| formula | symmetry | system | theory | remark | highest optical phonon frequency at Γ [cm^-1] | experiment |
|---|---|---|---|---|---|---|
| Sm(SO4)(OH) | P21/c | - | r2SCAN | without LO-TO splitting | 3683 | - |
| SnCd₂SiAs₄ | I-42m, #121 | uniaxial strain ∥ [100]: +2.4% | MACE-MPA-0 (machine-learned potential) | without LO-TO splitting | 324 | - |
| Al₂RhNb | P4/mmm, #123 | - | HSE06 | without LO-TO splitting | 389 | - |
| Ni₂PtPdTi₄Si₄ | Pm, #6 | - | MACE-MPA-0 (machine-learned potential) | without LO-TO splitting | 352 | - |
| NbYBa₂O₆ | Fm-3m, #225 | - | PET-OMAD-S (machine-learned potential) | without LO-TO splitting | 788 | highest zone-centre phonon 806 cm⁻¹ (powder, Raman) |
| Fe₂CaBa₃O₉ | P6₃/mmc, #194 | - | r²SCAN+U | without LO-TO splitting | 755 | - |
| Ge2SSe3 | Cm | -3.6% biaxial strain in the (001) plane, other dimensions held | SevenNet-l3i5+D3(BJ) (machine-learned potential) | doubtful: it relaxed to a cell whose proportions differ from the given one's by over 8%; without LO-TO splitting | 402 | - |
| ZnGeF₆ | R-3, #148 | - | r2SCAN | without LO-TO splitting | 661 | - |
| IrMg₂Si₂ | P4/mbm, #127 | - | HSE06 | without LO-TO splitting | 480 | - |
| Ta₂BiInO₈ | P-1, #2 | - | MACE-MPA-0 (machine-learned potential) | without LO-TO splitting | 831 | - |
| Sr2AlO4 | I4/mmm | - | r2SCAN | without LO-TO splitting | 617 | - |
| HgCdSTe | P3m1, #156 | - | PET-MAD-S 1.6 (machine-learned potential) | without LO-TO splitting | 236 | - |
| AlGa₂InAs₄ | I-4, #82 | - | PBEsol | without LO-TO splitting | 339 | - |
| Zn₂GeTe₄ | I-42m, #121 | - | MACE-MPA-0 (machine-learned potential) | without LO-TO splitting | 207 | - |
| Au₂Ba₄SbP | P2/m, #10 | - | PET-OMat-S+D3(BJ) (machine-learned potential) | without LO-TO splitting | 194 | - |
| PdCaBaO₃ | C2/m, #12 | - | r2SCAN | without LO-TO splitting | 624 | - |
| In₂MgSiO₆ | R-3, #148 | - | r²SCAN+D3(BJ) | without LO-TO splitting | 753 | - |
| AuPtMg₂Ba | I4mm, #107 | - | PBEsol | without LO-TO splitting | 273 | - |
| MnCaF₆ | R-3, #148 | - | HISS | without LO-TO splitting | 677 | - |
| WTaGeSi₃ | P4mm, #99 | (100) in-plane biaxial strain of -0.8% | PBEsol | without LO-TO splitting | 394 | - |
| YbI₂ | P-3m1, #164 | - | r²SCAN+rVV10 | without LO-TO splitting | 125 | - |
| Nb₈Ge | Fmmm, #69 | - | PET-OMat-S (machine-learned potential) | without LO-TO splitting | 207 | - |
| VTi₂ZrGe₂ | P4mm, #99 | - | PBEsol | without LO-TO splitting | 354 | - |
| Bi₂Se₂Te | I4/mmm, #139 | - | PBEsol | without LO-TO splitting | 179 | Bi2Se2Te (alloy, rhombohedral tetradymite, mixed Se/Te outer layers, R-3m): highest zone-centre phonon 165 cm⁻¹ (Raman spectroscopy) |